Simulation summary

GW (G₀W₀@r2SCAN) gives MgHgS2 (R3m) a calculated least direct gap of 1.93 eV, a quasiparticle weight at valence top of 0.75, a quasiparticle weight at conduction bottom of 0.79, a calculated band gap with spin-orbit coupling of 1.90 eV and a calculated least direct gap with spin-orbit coupling of 1.90 eV.

r2SCAN gives orthorhombic Y3Mg2Au3Zn (Amm2, No. 38) an interband ε2 (3 eV) of 7.3 and an interband ε2 (5 eV) of 6.7.

r2SCAN gives Nb2RuSi2 (P4/mbm) a mean Bader charge (Nb) of 1.06 e, a mean Bader charge (Ru) of -1.30 e and a mean Bader charge (Si) of -0.41 e.

r2SCAN predicts that triclinic Sr3Te4O11 (P-1, No. 2) has an elastic constant (C45) of -0.3 GPa, an elastic constant (C46) of -3.6 GPa and an elastic constant (C56) of -2.7 GPa.

SevenNet-0 (machine-learned potential) predicts that tetragonal CaFe2Al3 (P4/mmm, No. 123) has a volume of 15.4 Å³ per atom.

r2SCAN predicts that MnPt6Cu (P4/mmm) has a states at Fermi level with spin-orbit coupling of 0.84 per eV per atom and a cohesive energy with spin-orbit coupling of 5.06 eV/atom.

r2SCAN predicts that rhombohedral Y2Co3Ni (R-3m, No. 166) has a largest atomic moment of 1.57 μB, a magnetisation of 0.39 T, a size of the spin polarisation at Fermi level of 26 % and a lead of parallel spins over the best other order of 5 meV per magnetic atom.

r2SCAN+U shifted to the HSE06 gap predicts that monoclinic CoAlF5 (C2/m, No. 12) has a refractive index at 589 nm (along b) of 1.43, a refractive index at 589 nm (perpendicular to the bc plane) of 1.44 and a refractive index at 589 nm (along c) of 1.45.

perturbation theory (r2SCAN) gives monoclinic Zn2BiSb3 (P21/c, No. 14) an electronic permittivity, as AMSET was given it of 17.0.

r2SCAN gives tetragonal Mn3Ni7Ge2 (I4/mmm, No. 139) a mean Bader basin volume (Mn) of 10.2 Å³, a mean Bader basin volume (Ni) of 11.8 Å³ and a mean Bader basin volume (Ge) of 13.9 Å³.

r2SCAN gives trigonal BaBiSbO6 (P-31c, No. 163) a mean Bader charge (Ba) of 1.71 e, a mean Bader charge (Bi) of 2.60 e, a mean Bader charge (Sb) of 3.02 e and a mean Bader charge (O) of -1.22 e.

r2SCAN predicts that rhombohedral Ca2Fe6O11 (R-3m, No. 166) has a net magnetic moment of 0.00 μB per atom.

r2SCAN+rVV10 shifted to the HSE06 gap gives triclinic C9H14N4O (P-1, No. 2) an onset of direct absorption at 1 per μm of 5.07 eV, a calculated onset above band gap of 0.03 eV, an onset of direct absorption at 10 per μm of 5.58 eV, a direct absorption at 589 nm of 0.00 per μm and an efficiency of an ideal solar cell 0.5 μm thick by direct absorption of 0.0 %.

r2SCAN+rVV10 predicts that monoclinic MgCd2ZnSO3 (Pm, No. 6) (uniaxially strained by +1.6% along [010]) has a volume of 15.6 Å³ per atom.

r2SCAN predicts that tetragonal Ti2P (I4/mmm, No. 139) has an interband ε2 (3 eV) of 13 and an interband ε2 (5 eV) of 11.

r2SCAN gives rhombohedral Sr3Sc(BO3)3 (R-3, No. 148) a volume of 12.2 Å³ per atom. In experiments on it, the volume is 12.20 Å³/atom (diffraction).

r2SCAN predicts that the orthorhombic LaMnSi2(150) surface (Cmcm, No. 63) (Mn termination above Si) has a work function of 3.62 eV.

r2SCAN gives CaNi5As2 (Immm) a quadrupole coupling size (As) of 48.4 MHz and a highest NQR line (As) of 24.4 MHz.

r2SCAN predicts that Ag2AuSn2 (P3m1) (at 3 GPa) has a volume of 21.3 Å³ per atom.

r2SCAN gives monoclinic Cr3Ir7 (C2/m, No. 12) a largest spin moment within a sphere of 2.54 μB.

r2SCAN gives monoclinic Bi3ScTi3O12 (Pc, No. 7) an elastic constant (C44) of 64.0 GPa, an elastic constant (C55) of 44.6 GPa, an elastic constant (C66) of 72.6 GPa, an elastic constant (C15) of -6.3 GPa, an elastic constant (C25) of 5.9 GPa and an elastic constant (C35) of -6.4 GPa.

HSE06 gives tetragonal MgTi2O4 a calculated band gap of 1.88 eV.

HSE06 predicts that HfPtNiZn (F-43m) has a density of states within about 0.2 eV of the Fermi level of 0.449 states/eV per atom and a mean Fermi velocity of 6.537 10⁵ m/s.

r2SCAN predicts that Nb5Ru10ZnB4 (P4/m) has a quadrupole coupling size (B) of 0.236 MHz and a highest NQR line (B) of 0.122 MHz.

PBEsol gives rhombohedral Nb4SO7 (R3, No. 146) a density of states within about 0.4 eV of the Fermi level of 0.591 states/eV per atom.

r2SCAN+U predicts that Cs2V3O8 (P4bm) has a density of 3.75 g/cm³ and an energy above competing phases of -8 meV/atom.

PBEsol+DMFT at 600 K with a fixed double counting, paramagnetic gives orthorhombic Ti3MnC4 (Cmmm, No. 65) (double counting: fixed, bands: pbesol, kelvin: 600) a paramagnet's gap by DMFT of 0.0 eV, a paramagnet's largest lasting local moment along one axis by DMFT of 1.98 μB and a largest instantaneous local moment along one axis by DMFT of 2.56 μB.

MACE-MPA-0 (machine-learned potential) gives Cr3Si-type Nb3Rh a lowest optical phonon at the zone centre (negative if imaginary) of 102.1 cm⁻¹.

r2SCAN gives the (041) surface of Ru5Si3 (Pbam) (ending in Ru2Si over RuSi) a tensile surface stress averaged over directions of 3.9 N/m.

r2SCAN predicts that Sc3Ni6Ge2 (Im-3m) has an absorption of a small sphere in water (400 to 700 nm) of 17 μm²/μm³ and an absorption of a small sphere in water (700 to 1350 nm) of 3.6 μm²/μm³.

r2SCAN with HSE06 band edges predicts that the S_N defect in monoclinic Hf3O3N2 (Cm, No. 8) (2a site at (0.62, 0, 0.69)) has a transition level above valence band (+1/-2) of 3.90 eV.

r2SCAN predicts that LaNi3Cu2 (P6/mmm) has a unscreened plasma energy of free electrons of 3.78 eV, a least unscreened plasma energy over polarisations of 3.18 eV, a lowest plasmon of 8.81 eV, a plasmonic quality −ε1/ε2 at 633 nm of 0.26, a sunlight absorbed by an opaque piece of 39 % and a daylight through a 10 nm film of 24 %.